Compound  Space group  expt.  Functional  Remark  B/G  Longitudinal elastic wave velocity (vl) [km s⁻¹]  S-wave velocity VS [km s⁻¹]  Mean sound velocity vm [km s⁻¹]  Debye temperature θD [K]  Minimum lattice thermal conductivity κ_min [W m⁻¹ K⁻¹]
BaMg3In3  Pmmn  -  r²SCAN  metallic, and in good metals electrons carry most of the heat  1.54  3.89  2.29  2.54  251  0.52
GaV2O5  P-1  -  r2SCAN+U  -  2.31  8.07  4.23  4.73  648  1.9
CaYPt2P2  P-3m1  -  r²SCAN  metallic, and in good metals electrons carry most of the heat  2.38  4.66  2.42  2.71  300  0.73
Cu2SiSe3  Cmc21  -  r²SCAN  -  2.26  4.66  2.46  2.75  298  0.71
Sr3Au4Bi2  C2/m  -  r2SCAN+rVV10  metallic, and in good metals electrons carry most of the heat  2.28  2.94  1.55  1.73  170  0.37
MgCo6As2P2  Amm2  -  r²SCAN  metallic, and in good metals electrons carry most of the heat  2.00  6.32  3.46  3.86  503  1.4
MnNiCuAl  F-43m  -  r²SCAN  metallic, and in good metals electrons carry most of the heat  2.41  5.79  2.99  3.35  431  1.2
CuIn2F8  C2/m  -  r²SCAN  -  2.51  4.63  2.36  2.65  339  0.96
ScRu2Sb  Fm-3m  -  r²SCAN  -  1.72  6.06  3.46  3.85  455  1.1
HfZrPd  I4mm  -  r²SCAN  metallic, and in good metals electrons carry most of the heat  2.56  4.41  2.23  2.50  276  0.68
MnHf(AsO4)2  I-4m2  -  r2SCAN+U  -  2.31  6.58  3.44  3.85  505  1.5
Ag2IF·H2O  P21  -  r2SCAN+rVV10  -  3.58  2.93  1.32  1.49  178  0.50
Sr2MgIn4Ga3  P-4m2  -  r²SCAN  metallic, and in good metals electrons carry most of the heat  2.02  3.66  2.00  2.23  226  0.49
Y3Mg3Pt2Ga  P-62m  -  r²SCAN  metallic, and in good metals electrons carry most of the heat  4.56  3.80  1.56  1.77  189  0.50
CuSeF6  P-1  -  r²SCAN  -  1.21  3.64  2.28  2.52  319  0.83
Cu3AsSe2S2  C2  -  r²SCAN  -  2.42  4.73  2.44  2.73  301  0.73
WRh4Zn3  P4/mmm  -  r²SCAN  metallic, and in good metals electrons carry most of the heat  2.86  5.21  2.55  2.86  356  1.0
6H-ZnS  P63mc  ZnS (F-43m): transverse speed of sound 2.78 km/s (from the shear modulus and density); ZnS (cubic, F-43m): Debye temperature 330 K; ZnS (sphalerite, F-43m): longitudinal speed of sound 5.38 km/s  r²SCAN  -  2.20  5.52  2.94  3.28  363  0.87
VMoRh6  P-6m2  -  r²SCAN  metallic, and in good metals electrons carry most of the heat  2.00  6.45  3.53  3.94  490  1.3
Ho2Fe3Si5  P4/mnc  -  r²SCAN  metallic, and in good metals electrons carry most of the heat  1.28  6.21  3.84  4.23  518  1.3
Y2RhPtGa4  Amm2  -  r²SCAN  metallic, and in good metals electrons carry most of the heat  2.31  4.50  2.36  2.64  298  0.74
NbV8Al2  C2/m  -  r²SCAN  metallic, and in good metals electrons carry most of the heat  2.13  5.87  3.16  3.52  431  1.1
CuIn2Ga8  P4/mmm  -  r²SCAN  metallic, and in good metals electrons carry most of the heat  4.83  3.17  1.28  1.44  160  0.44
Au7Ge  Fm-3m  -  r²SCAN  metallic, and in good metals electrons carry most of the heat  8.60  3.07  0.97  1.11  127  0.41
Sr2Ge3O8  P21/c  -  r²SCAN  -  2.07  4.61  2.50  2.79  335  0.87
CoNi2Pt6  Fmmm  -  r²SCAN  metallic, and in good metals electrons carry most of the heat  2.44  4.59  2.36  2.64  327  0.89
Ba8Ag5Au  I-4  -  r²SCAN  metallic, and in good metals electrons carry most of the heat  3.55  2.18  0.99  1.11  98  0.20
MnVTe4  P2/m  -  r2SCAN+rVV10  metallic, and in good metals electrons carry most of the heat  2.18  2.89  1.54  1.72  171  0.37